DFT results

Q: What does r2SCAN meta-GGA give for NiCuAl2 (P4/mmm) (remark: without LO-TO splitting)?
A: The highest zone-center phonon frequency is 362 cm⁻¹.

Task: estimate the GGA-PBEsol result for ZrVB2 (P4/mmm) (remark: without LO-TO splitting).
Answer: highest zone-center phonon frequency 721 cm⁻¹

Q: What does PET-OMAD-S (machine-learned potential) give for NbAs (P-6m2) (remark: without LO-TO splitting)?
A: The highest zone-center phonon frequency is 275 cm⁻¹.
Experimentally, NbAs (body-centred tetragonal, non-centrosymmetric (C4v), I41md) has a highest zone-centre phonon of 275 cm⁻¹ (single crystal, 300 K, Raman spectroscopy).

Q: What does DFT-LDA give for LuZnSn (F-43m) (fixed LuAuSn cell) (remark: without LO-TO splitting)?
A: The highest zone-center phonon frequency is 163 cm⁻¹.

Q: What does GGA-PBEsol give for MgZnTe2 (P63mc) (remark: without LO-TO splitting)?
A: The highest zone-center phonon frequency is 288 cm⁻¹.

Task: estimate the r2SCAN meta-GGA result for K2Nb2Si3O12 (C2/c) (remark: without LO-TO splitting).
Answer: highest zone-center phonon frequency 1112 cm⁻¹

Q: What does PET-OMAD-S (machine-learned potential) give for NiAs-type TiAs (P63/mmc) (remark: without LO-TO splitting)?
A: The highest zone-center phonon frequency is 280 cm⁻¹.

Task: estimate the PET-OMat-S (machine-learned potential) result for TaGeC2 (R3m) (remark: without LO-TO splitting).
Answer: highest zone-center phonon frequency 655 cm⁻¹

Task: estimate the GGA-PBEsol result for NbRu2Al (Fm-3m) (at 12 GPa) (remark: without LO-TO splitting).
Answer: highest zone-center phonon frequency 334 cm⁻¹

Task: estimate the HSE06 hybrid DFT result for Pb2Ta2O7 (Cmc21) (remark: without LO-TO splitting).
Answer: highest zone-center phonon frequency 870 cm⁻¹

Q: What does EAM (force field) give for Ta2AgAl5 (P4/mmm) (remark: without LO-TO splitting)?
A: The highest zone-center phonon frequency is 284 cm⁻¹.

Task: estimate the PET-OMat-S (machine-learned potential) result for TiSi3C4 (P-4m2) (remark: without LO-TO splitting).
Answer: highest zone-center phonon frequency 835 cm⁻¹

Task: estimate the r2SCAN meta-GGA result for AlB2-type yttrium diboride (P6/mmm) ((10-10) biaxial strain, ε = -1.5%) (remark: without LO-TO splitting).
Answer: highest zone-center phonon frequency 667 cm⁻¹

Q: What does r2SCAN meta-GGA give for La2MgO4 (P42/ncm) (remark: without LO-TO splitting)?
A: The highest zone-center phonon frequency is 674 cm⁻¹.

Task: estimate the DFT-LDA result for BeTaSi (P63/mmc) (remark: without LO-TO splitting).
Answer: highest zone-center phonon frequency 734 cm⁻¹

Q: What does GGA-PBEsol give for Mo3TiN4 (Pm-3m) (remark: without LO-TO splitting)?
A: The highest zone-center phonon frequency is 456 cm⁻¹.